Calculated properties

BiNiO3 (bismuth nickel oxide) (space group P-1), at 600 K | r²SCAN+U | cubic-to-harmonic force ratio in percent at classical thermal displacements: 22 | percentage contribution of four-phonon processes to the scattering of heat-carrying phonons: 11 | wave-like tunneling share of κL in percent: 30
RhScO3 (space group P21/c), (10-1) slab, terminated by half a layer of O, with Sc beneath | r2SCAN | change in distance of the outermost O atoms from the slab midplane on relaxation: -0.11 angstrom
C36H16N4O2 (space group P-1) | r²SCAN+rVV10 | single-crystal elastic constant C44: 9.4 GPa | single-crystal elastic constant C55: 12.2 GPa | single-crystal elastic constant C66: 6.2 GPa | single-crystal elastic constant C14: -6.6 GPa | single-crystal elastic constant C15: -6.7 GPa | single-crystal elastic constant C16: 2.8 GPa
SnRuCa4 (space group C2/c) | r2SCAN | ΔHf: -0.29 eV atom⁻¹
AcNiLiF6 (space group P312) | r²SCAN+U | magnitude of e²qQ/h at the Ni site: 0.873 MHz | highest Ni NQR frequency: 0.436 MHz | electric field gradient Vzz at Ac: -16.6 ×10²¹ V/m² | asymmetry parameter η of the Ac EFG tensor: 0.00 | electric field gradient Vzz at F: 4.78 ×10²¹ V/m² | asymmetry parameter η of the F EFG tensor: 0.28
LaOAt (space group P4/nmm), two-dimensional crystal, 1 layer | r²SCAN+D3(BJ) | energy of cleavage: 0.27 J/m2
SnHgAg2Se4 (space group Pmn21), positive charge carriers (holes) | r²SCAN + SOC (remark: The undoped crystal's own electrons and holes change the coefficient by 10 μV/K or more up to 10¹⁹ per cm³ at 300 K, up to 10²⁰ at 600 K and up to 10²⁰ at 900 K, and the second set's often at heavier doping and lower temperature too. Those values, of which some even have their sign reversed, hang on the gap, and on giving electrons and holes the same relaxation time. r2SCAN usually makes a gap too narrow. HSE06 gives these bands a gap of 0.41 eV) | thermopower at 600 K for a doping level of 1e+18 cm⁻³: -48 μV/K | thermopower at 600 K for a doping level of 1e+19 cm⁻³: 25 μV/K | thermopower at 600 K for a doping level of 1e+20 cm⁻³: 159 μV/K | thermopower at 600 K for a doping level of 1e+21 cm⁻³: 93 μV/K
AgB2O4 (space group I-42d) | HSE06 | calculated energy gap: 2.02 eV
TlFeO3 (space group Pnma) | r²SCAN+U | volume per atom: 11.4 Å3/atom [lab value: volume = 11.28 Å³/atom (diffraction)]
Sn5F12 (space group P21/c) | r2SCAN | ⟨q_Bader⟩(Sn): 1.87 e | ⟨q_Bader⟩(F): -0.78 e
Fe13Ga3 (space group Amm2) | r2SCAN | largest atom-resolved magnetic moment: 2.79 μ_B | μ_0M_s: 2.04 T | modulus of the electron spin polarization P(EF): 42 % | energy of the lowest non-ferromagnetic order relative to the ferromagnetic state: 115 meV per magnetic atom
Mn2SiO4 (space group I4/mmm) | r2SCAN | largest atom-resolved magnetic moment: 4.06 μ_B | μ_0M_s: 0.00 T | energy of the lowest non-ferromagnetic order relative to the ferromagnetic state: -41 meV per magnetic atom [lab value: Mn2SiO4 (tephroite, Pnma): ordered moment = 4.33 μB (single crystal, for Mn, 20 K, M2 site, antiferromagnetic component, in applied magnetic field, polarized neutron diffraction)]
MnMgTl2F6 (space group Fm-3m) | r²SCAN+U | magnetic moment: 0.00 μB/atom
a-GeTeSe (atomic ratio Ge:Te:Se = 23:40:37) | r²SCAN+rVV10 (remark: a learned potential made the glass) | volumetric mass density: 4.85 g/cm3
La2MgRu (space group Cmcm) | r²SCAN+rVV10 | real part of the relative permittivity at 633 nm: 0.09 | Im(ε) at 633 nm: 22
titanium silicocarbide MAX phase, at 600 K | r2SCAN (remark: metallic, and in good metals electrons carry most of the heat; by r2SCAN, their part is 39 W/(m K) at 300 K; the lattice part leaves out scattering by electrons, so may be too high) | κL: 8.9 W m-1 K-1 | kL (no isotope scattering): 9.1 W m-1 K-1 | lattice thermal conductivity of a polycrystal with 100 nm grains: 6.2 W m-1 K-1 | lattice contribution to the thermal diffusivity: 2.8 mm²/s | constant-volume volumetric heat capacity ρc_v: 3.17 MJ/(m³ K) | anharmonic linewidth/frequency (heat-capacity-weighted, %): 2.5
Ca3SbTe (space group Cmce) | r²SCAN+rVV10 | Te 5p orbital occupancy per atom: 5.4 | centroid of the occupied Te 5p PDOS (E_VBM = 0): -3.84 eV
shandite Sn2Co3S2 | BLYP | magnetic moment: 0.14 μB/atom [lab value: net moment = 0.129 μB/atom (roughly, at 2 K, by SQUID magnetometry, on a single crystal)]
cubic GaN(110) deposited on tetragonal Ca4Sb2O(001) | r²SCAN+rVV10 | work of interfacial separation: 1.68 J/m2 | smallest cross-interface atomic separation: 2.30 angstrom | interface dipole (ID): 0.89 eV
SnCrSbO6 (space group P42nm) | r²SCAN+U | rms vibrational amplitude of chromium along a single axis at T = 298 K: 0.052 angstrom | rms vibrational amplitude of tin along a single axis at T = 298 K: 0.052 angstrom | rms vibrational amplitude of antimony along a single axis at T = 298 K: 0.049 angstrom | rms vibrational amplitude of oxygen along a single axis at T = 298 K: 0.070 angstrom
Ta4ThO12 (space group I4/mmm) | r2SCAN | electron density-of-states effective mass: 0.51 m_0 | effective density of states in the conduction band at 300 K: 9e+18 cm⁻³ | ΔE to next CB: 0.52 eV | hole eff. mass: 3.1 m_0 | hole density-of-states effective mass: 3.1 m_0 | NV (300 K): 1.4e+20 cm⁻³
Pm-3m Fe4N(110) on R3c BiFeO3(11-20) | r²SCAN+rVV10 (remark: this method failed a lab check: work of separation) | work of interfacial separation: 2.41 J/m2
AlScN2 (space group P2/m) | PBEsol | lowest zone-centre optic mode frequency (negative when imaginary): 169.9 cm⁻¹ | average lattice thermal conductivity at 300 K: 13.43 W m-1 K-1 | directionally averaged lattice thermal conductivity at 300 K without isotope scattering: 13.44 W m-1 K-1
monoclinic CsSnCl3 (space group P21/c) | r²SCAN+rVV10 | electric field gradient Vzz at Cs: 3.38 ×10²¹ V/m² | asymmetry parameter η of the Cs EFG tensor: 0.18 | magnitude of e²qQ/h at the Cs site: 0.280 MHz | highest Cs NQR frequency: 0.060 MHz | electric field gradient Vzz at Sn: -16.3 ×10²¹ V/m² | asymmetry parameter η of the Sn EFG tensor: 0.15 [lab value: quadrupole coupling = 0.19 MHz (for Cs, for ¹³³Cs, at room temperature, from NMR spinning sidebands, on a powder)]
WPaBa2O6 (space group Fm-3m) | r²SCAN+U | electric field gradient Vzz at Ba: 0.00 ×10²¹ V/m² | electric field gradient Vzz at W: 0.21 ×10²¹ V/m² | asymmetry parameter η of the W EFG tensor: 0.00 | electric field gradient Vzz at O: 1.18 ×10²¹ V/m² | asymmetry parameter η of the O EFG tensor: 0.11 | magnitude of e²qQ/h at the O site: 0.731 MHz
Sr3As2 (tristrontium diarsenide) (space group Pnma), neutral strontium vacancy defect, site 4c at 0.37 0.25 0.94, Sr-rich | r²SCAN+rVV10 | E_f (unrelaxed): 4.68 eV
Ir2La3Ge4 (space group C2/m) | r2SCAN | unscreened Drude ħω_p: 2.86 eV | minimum principal-axis bare plasma energy ħω_p,min: 1.98 eV | lowest volume plasmon energy Ep: 14.13 eV | percentage of solar radiation absorbed by an opaque slab: 50 % | visible light transmittance of a 10 nm film: 31 % | width of the energy range where the principal components of Re ε differ in sign: 0.00 eV
HgYTe2 (space group P-1) | r²SCAN+rVV10 | centroid of the occupied Te 5p PDOS (E_VBM = 0): -2.07 eV
KLiTlBi (space group R3m) | r²SCAN+rVV10 | average electron effective mass: 0.27 m_0
Ti8C5 (space group R-3m) | r2SCAN | electron–phonon coupling constant times mean square phonon energy (r2SCAN, including any spin–orbit correction): 417 meV² | logarithmic average phonon frequency ω_log in r2SCAN, including any spin-orbit correction: 38.9 meV
CuNi2Sr2 (space group Immm) | r2SCAN | magnitude of e²qQ/h at the Ni site: 14.1 MHz | highest Ni NQR frequency: 7.07 MHz | electric field gradient Vzz at Cu: -4.38 ×10²¹ V/m² | asymmetry parameter η of the Cu EFG tensor: 0.82 | magnitude of e²qQ/h at the Cu site: 23.3 MHz | highest Cu NQR frequency: 12.9 MHz
OsPr3 (space group Pnma) | r2SCAN | imaginary part of the dielectric constant due to interband transitions at 3 eV: 15 | imaginary part of the dielectric constant due to interband transitions at 5 eV: 5.4